DFT results

compound  symmetry  system  functional  remark  result  observed
rock-salt RbF  Fm-3m  -  PBE  doubtful  direction-averaged hole mass m_h (harmonic mean) 2.801 mₑ  -
Cs4WTeO6  P3, No. 143  shear strain of +4.5% between the [1-100] and [11-20] directions  LDA  doubtful  direction-averaged hole mass m_h (harmonic mean) 1.258 mₑ  -
LiCoSe2  P-3m1, No. 164  -  r2SCAN  -  volumetric mass density 5.60 g/cc; E_compound − E_competing phases 17 meV atom⁻¹; atomisation energy per atom 3.57 eV atom⁻¹  -
Mg-doped GaSe (10^16.5 cm⁻³) grown at 900 °C with an anion share of 0  -  -  VASP (PBEsol with hybrid band edges)  -  compensating charge density (log10 of the value in cm⁻³) 17.56  -
Na4MgBi2  R3m, No. 160  -  r2SCAN+rVV10  -  volumetric mass density 4.50 g/cc; E_compound − E_competing phases 51 meV atom⁻¹; atomisation energy per atom 2.09 eV atom⁻¹; density of states at the Fermi level 0.00 per eV per atom  -
Pb2Th5O12  C2/m, No. 12  -  r2SCAN  -  volume 16.4 Å3/atom  -
Ge(111) with mixed F/I/OLi termination (1/3 ML each) under −2% strain  -  -  PBEsol  counted from the hydrogen-terminated face  Δ(surface stress) -0.543 N/m  -
BiSb3Te6  Pm  sheet, 2 layers  PBE+D3(BJ)  -  cleaving energy 0.45 J m-2  -
BaCdO2  Pnma  -  r2SCAN  -  electron effective mass m* 0.34 mₑ  -
hcp Sc  P63/mmc, No. 194  at p = 4.5 GPa  PBE  -  volume 22.9 Å3/atom  Sc (P63/mmc) at ambient pressure: volume = 24.81 Å³/atom (diffraction)
CsAu2Bi2  I4/mmm, No. 139  wavelength: 1550, thickness: 10  PBE  -  lowest principal plasma energy 2.34 eV; reflectivity R(λ = 1550 nm) 61 %; plasmonic quality factor −ε_1/ε_2 at 1550 nm 0.00; L* value 74; a* 11; yellowness (b*) 5  -
xenotime YPO4  -  temperature: 300  Boltzmann equation in PET-MAD, on a structure that the potential relaxed and DFT didn't  -  direction-averaged lattice thermal conductivity at 300 K from the phonon BTE with a machine-learning interatomic potential 16.43 W/(m K); maximum directional lattice thermal conductivity κ_lat at T = 300 K (BTE with MLIP force constants) 23.98 W/(m K); lowest principal lattice thermal conductivity (LTC) at 300 K from a phonon BTE calculation with a machine learning potential (MLP) 12.65 W/(m K); max-to-min anisotropy ratio of the phonon thermal conductivity at 300 K from BTE calculations with a machine-learned force field 1.90; directionally averaged lattice thermal conductivity κ_L of the isotopically pure crystal at 300 K from the phonon BTE with an ML potential 16.47 W/(m K); phonon ⟨Γ/ω⟩ at 300 K (MLIP, BTE) 1.0 %  thermal conductivity = 12.02 W/(m K) (polycrystal, 98% dense, 293 K, from thermal diffusivity and specific heat)
Pr3RuI3  P21/m  -  r2SCAN  -  enthalpy of formation -1.19 eV atom⁻¹  -
Ni2PtGa3  Cmmm, No. 65  -  PBE  -  volume 15.7 Å3/atom  -
Cd(OH)F  Pmn21, No. 31  -  r2SCAN  -  optical dielectric constant 2.89; lowest zone-center optical phonon frequency 64 cm^-1; ω_max(Γ) with LO–TO splitting 3563 cm^-1; mean polar phonon frequency 178 cm^-1  -
graphite (C)  P63/mmc  +2.4% biaxial strain in the (0001) plane  rev-vdW-DF2  -  Voigt–Reuss–Hill shear modulus 120.5 GPa; Young's modulus (Voigt–Reuss–Hill average) 275.1 GPa; C11 904.9 GPa; C12 101.9 GPa; C13 -16.96 GPa; C33 40.52 GPa  unstrained C (graphite, P63/mmc): shear modulus = 9.7 GPa (polycrystal, 298 K, isotropic graphite, extrapolated to zero porosity), Young's modulus = 980 GPa (single crystal, whisker, along whisker axis), C11 = 1060 GPa (298 K, highly ordered pyrolytic graphite, in air), C12 = 180 GPa (300 K), C13 = 15 GPa (298 K, highly ordered pyrolytic graphite, in air), C33 = 36.5 GPa (velocity of sound)
In3AlN4  Cm, No. 8  -0.75% (001) biaxial strain  r2SCAN  -  direction-averaged hole mass m_h (harmonic mean) 0.296 mₑ; total energy per atom referenced to zero strain 1.367 meV atom⁻¹; avg. in-plane stress (+ = tension) -1.890 GPa  -
CdTe(110) surface  -  6.9 Å thick film  vdW-DF  -  calculated minimum vertical band gap 1.698 eV  CdTe (F-43m): band gap = 1.4 eV (p-type electrode)
YCo2Si2  I4/mmm, No. 139  compare: elements  LDA  -  V_LDA 13.86 Å3/atom; energy of formation ΔE_f (DFT-LDA) -0.944 eV atom⁻¹  -
Na2SiN2  Ibam, No. 72  -  r2SCAN, of the electrons alone, at long wavelengths  -  refractive index 1.852; optical birefringence 0.210  -
NiMn2Se4  C2/m, No. 12  -  r2SCAN+rVV10  -  volumetric mass density 5.97 g/cc; atomisation energy per atom 3.83 eV atom⁻¹; density of states at the Fermi level 0.495 per eV per atom  -
Li5AlB2  P3m1, No. 156  -  PBE  -  total magnetic moment per atom 0.00 μB/atom  -
LaOs4B4  P42/n, No. 86  -  PBE  -  enthalpy of formation -0.38 eV atom⁻¹  -
Mn3RhC  P-4m2, No. 115  -  PBE  -  volumetric mass density 8.05 g/cc; E_compound − E_competing phases 99 meV atom⁻¹; atomisation energy per atom 5.10 eV atom⁻¹; density of states at the Fermi level 0.70 per eV per atom  -
rock-salt PbSe  Fm-3m  -1.5% biaxial strain in the (111) plane  PET-MAD-S 1.6 (machine-learned potential)  -  volume 29.3 Å3/atom  unstrained PbSe (Fm-3m): volume = 28.67 Å³/atom (298 K, diffraction)
Pb2MgSe3  Imm2, No. 44  -  rev-vdW-DF2  -  total magnetic moment per atom 0.00 μB/atom  -
Ba2Cu2ZrS5  C2/m, No. 12  -  r2SCAN+rVV10  -  enthalpy of formation -1.70 eV atom⁻¹  -
Pt  -  -  r2SCAN  -  average DOS within approximately ±0.2 eV of the Fermi level 1.742 states/eV per atom; average v_F 4.294 10⁵ m/s; ħω_p (directional average) 8.868 eV; ρ_0λ averaged over transport directions 3.584 10⁻¹⁶ Ω m²  plasma energy = 5.1 eV
BiOI  Pnma  -  HSE06  -  calculated band gap 2.82 eV  BiOI (tetragonal, P4/nmm): band gap = 1.83 eV (powder, UV-vis diffuse reflectance)
CsZnSbTe3  Cmcm  -  r2SCAN+rVV10  -  total magnetic moment per atom 0.00 μB/atom  -
L10 FeAu  -  -  r2SCAN  -  volumetric mass density 13.93 g/cc; E_compound − E_competing phases 111 meV atom⁻¹; atomisation energy per atom 3.93 eV atom⁻¹; density of states at the Fermi level 0.53 per eV per atom  -
TlLaF6  P21/m, No. 11  -  r2SCAN  -  bulk modulus 83 GPa  -